Computed values

When FeCo2B in Pnma is calculated with the RPA on formation and cohesion (on r²SCAN's orbitals), the atomisation energy per atom within the random phase approximation (RPA) is 4.74 eV per atom.

When iron diselenide in P4̄2₁m is calculated with the RPA on formation and cohesion (on r²SCAN's orbitals), the atomisation energy per atom within the random phase approximation (RPA) is 3.15 eV per atom and the formation energy in the random phase approximation is -0.17 eV per atom. In the lab, FeSe2 (Pnnm) shows a formation enthalpy of -108.7 kJ/mol (powder, 298.15 K, assessed thermochemical data).

We ran the RPA on formation and cohesion (on r²SCAN's orbitals) on zinc tantalum oxide (Zn₃Ta₂O₈) in C2/c and found that its atomisation energy per atom within the random phase approximation (RPA) is 5.44 eV per atom and its formation energy in the random phase approximation is -2.435 eV per atom.

We ran the RPA on formation and cohesion (on r²SCAN's orbitals) on lithium rhodanide in Pnma and found that its atomisation energy per atom within the random phase approximation (RPA) is 4.45 eV per atom and its formation energy in the random phase approximation is -0.44 eV per atom.